Computed values

Q: What does DFT-LDA give for wurtzite GaAs (P63mc) (+1.5% biaxial strain in the (11-20) plane)?
A: The computed direct band gap is 0.205 eV.
Measurements on unstrained GaAs (cubic, F-43m) find a band gap of 1.4 eV (298 K).

Q: What does r2SCAN+rVV10 give for ordered Rb0.5K0.375Li0.125Br (R-3m, #166)?
A: The Rb 4p orbital occupancy per atom is 6.0, the barycentre of the filled part of the Rb 4p band referenced to the valence band edge Ev is -8.82 eV, the K 3p orbital occupancy per atom is 6.0, the barycentre of the filled part of the K 3p band referenced to the valence band edge Ev is -11.35 eV, the Br 4p orbital occupancy per atom is 5.8 and the barycentre of the filled part of the Br 4p band referenced to the valence band edge Ev is -0.51 eV.

Q: What does HSE06+SOC give for Ca3Rh(CN)3 (P63/m)?
A: The intrinsic carrier conc. (T = 900 K) is 1.3e+17 per cm³.

Task: estimate the HSE result for O3-NaScO2 (R-3m, #166).
Answer: ρ_calc 3.531 g/cm^3, mean nearest-neighbour (NN) spacing 2.208 Å, lattice constant a 3.163 Å, lattice constant c 16.28 Å and avg. NN distance at the Sc site (6 neighbors) 2.132 Å
Measurements on NaScO2 (R-3m) find a = 3.166, c = 16.27 Å (diffraction).